First-principles data

crystal	symmetry	method	result	experiment
La3CuGeS7	P6_3	HSE06	calculated minimum direct band gap 2.94 eV; calculated band gap with SOC 2.69 eV	band gap = 2.57 eV, band gap = 2.57 eV (hexagonal, approximate value)
LaAg2Sn2	P4/nmm	r2SCAN	La 5d PDOS at E_F (states/eV/La atom) 0.70; La 4f PDOS at E_F (states/eV/La atom) 0.13; Ag 4d PDOS at E_F (states/eV/Ag atom) 0.085; Sn 5s PDOS at E_F (states/eV/Sn atom) 0.052; Sn 5p PDOS at E_F (states/eV/Sn atom) 0.48	-